Ni5Zn2GaB2 (space group P4/mbm) by DFT-r2SCAN -> formation energy per atom -0.26 eV per atom
C₄H₁₀N₂S (space group #14) by DFT-HSE06 -> calculated band-gap energy 5.04 eV
SrCoN (space group #131) by DFT-r2SCAN -> interband contribution to ε_2 at 3 eV 6.2, interband contribution to ε_2 at 5 eV 4.5
Lu₁₅YO₂₄ (space group #5) by r2SCAN + spin-orbit coupling -> valence-band spin splitting 0.00 meV, spin splitting Δ_CB 0.00 meV
CsSmGeSe₄ (space group #19) by BEEF-vdW -> average volume per atom 33.6 Å^3/atom [measured: volume 31.04 Å³/atom (298 K, diffraction)]
Ba₃Nb₆Si₄O₂₆ (space group #189) by DFT-r2SCAN -> formation energy relative to the convex hull 0.0 meV/atom, cohesion energy 6.62 eV per atom, density 4.55 g/cm³
CH4NaO7P2Sm (space group P21/c) by r2SCAN+rVV10 -> effective mass of electrons 0.64 m₀
scheelite-type sodium perrhenate by r2SCAN + spin-orbit coupling -> valence-band spin splitting 0.00 meV, spin-splitting parameter α of the valence band 0.00 eV Å, spin splitting Δ_CB 0.00 meV, conduction-band spin-splitting constant α 0.00 eV Å
tetragonal PbTiO₃(100)/tetragonal ZrO₂(001) heterojunction by r2SCAN+rVV10 with HSE06 band edges -> valence-band offset (PbTiO₃ minus ZrO₂) 1.92 eV, conduction-band offset (PbTiO₃ minus ZrO₂) -0.910 eV
LiSrIn₂Br₅ (space group #36) by r2SCAN+rVV10 -> calculated direct band gap 2.52 eV
Sr2MnO4 (space group I4/mmm), +2.4% biaxial strain in the (100) plane by DFT-r2SCAN (remark: not the ground state; without LO-TO splitting) -> maximum zone-center phonon frequency (no LO-TO splitting) 518 cm-1
CaFe₂Ga₂C (space group #123) by DFT-r2SCAN -> Curie-Weiss temperature θ_CW -263 K
La₃Y₂Au₃ (space group #71) by DFT-r2SCAN -> principal EFG component V_zz at the Y site 8.31 ×10²¹ V/m², Y-site field-gradient asymmetry parameter 0.19
NaCuTiS₃ (space group #62), hole transport by HSE06 + spin-orbit coupling -> peak relaxation-time-normalized power factor at 300 K 9.9 ×10¹⁰ W/(m K² s), peak relaxation-time-normalized power factor at 600 K 18 ×10¹⁰ W/(m K² s), peak relaxation-time-normalized power factor at 900 K 25 ×10¹⁰ W/(m K² s)
Cs2CeCl4F2 (space group C2/m) by r2SCAN+rVV10 -> principal EFG component V_zz at the Cl site 3.80 ×10²¹ V/m², Cl-site field-gradient asymmetry parameter 0.67, magnitude of C_Q(Cl) 7.51 MHz, frequency of the uppermost Cl NQR line 4.03 MHz, principal EFG component V_zz at the F site 2.51 ×10²¹ V/m², F-site field-gradient asymmetry parameter 0.46
hcp Mg (space group P63/mmc) by B3LYP (remark: without LO-TO splitting) -> maximum zone-center phonon frequency (no LO-TO splitting) 244 cm-1 [measured: highest zone-centre phonon 7.23 THz (hcp, 290 K, Γ3+ mode, from force-constant fit to measured phonon data)]